{"formula": "Li4RuTcO6", "sg": "C2", "xc": "DFT (r2SCAN)", "rms displacement at 298 K (Tc, a) [Å]": 0.058, "rms displacement at 298 K (Tc, b) [Å]": 0.056, "rms displacement at 298 K (Tc, c) [Å]": 0.062, "rms displacement at 298 K (O, a) [Å]": 0.077, "rms displacement at 298 K (O, b) [Å]": 0.070, "rms displacement at 298 K (O, c) [Å]": 0.078}
{"formula": "rhombohedral BiFeO3", "sg": "R3c, #161", "case": "(10-10) biaxial strain, ε = +1%", "xc": "DFT (r2SCAN)", "lowest optical phonon at the zone centre (negative if imaginary) [cm⁻¹]": 75.78}
{"formula": "AuRh2Y3", "sg": "P4/mmm, #123", "xc": "DFT (r2SCAN)", "volume [Å³ per atom]": 21.0}
{"formula": "AlN", "sg": "R3m, #160", "case": "-0.8% strain applied along the [0001] axis", "xc": "PBEsol+D3(BJ)", "volume [Å³ per atom]": 10.3, "lab value": "unstrained AlN (P63mc): volume = 10.43 Å³/atom (diffraction)"}
{"formula": "BiPd9Zn2", "sg": "P4/mmm, #123", "xc": "DFT (r2SCAN)", "interband ε2 (0.5 eV)": 78, "interband ε2 (0.75 eV)": 52, "interband ε2 (1 eV)": 44, "interband ε2 (1.25 eV)": 38, "interband ε2 (1.5 eV)": 39, "interband ε2 (2 eV)": 26}
{"formula": "InS4ScZn", "sg": "Imma, #74", "case": "T = 600 K", "xc": "DFT (r2SCAN)", "lattice thermal conductivity [W/(m K)]": 2.7, "isotopically pure lattice thermal conductivity [W/(m K)]": 2.7, "lattice thermal conductivity in 100 nm grains [W/(m K)]": 1.7, "lattice thermal diffusivity [mm²/s]": 1.4, "isochoric heat capacity [MJ/(m³ K)]": 1.91, "heat capacity weighted anharmonic linewidth percent of frequency": 5.1}
{"formula": "BBr5Sc2Y2", "sg": "C2/m, #12", "case": "Sc_Y^0, pure-element reservoirs, 30-atom supercell", "xc": "r2SCAN+rVV10", "defect formation energy [eV]": 0.22}
{"formula": "Pd5Te", "sg": "C2/m, #12", "xc": "DFT (r2SCAN)", "electrons per atom (filled shells, Pd 4d)": 9.3, "band centre from the Fermi level (filled shells, Pd 4d) [eV]": -2.58, "electrons per atom (filled shells, Te 5s)": 1.7, "band centre from the Fermi level (filled shells, Te 5s) [eV]": -12.76, "electrons per atom (filled shells, Te 5p)": 3.8, "band centre from the Fermi level (filled shells, Te 5p) [eV]": -5.54}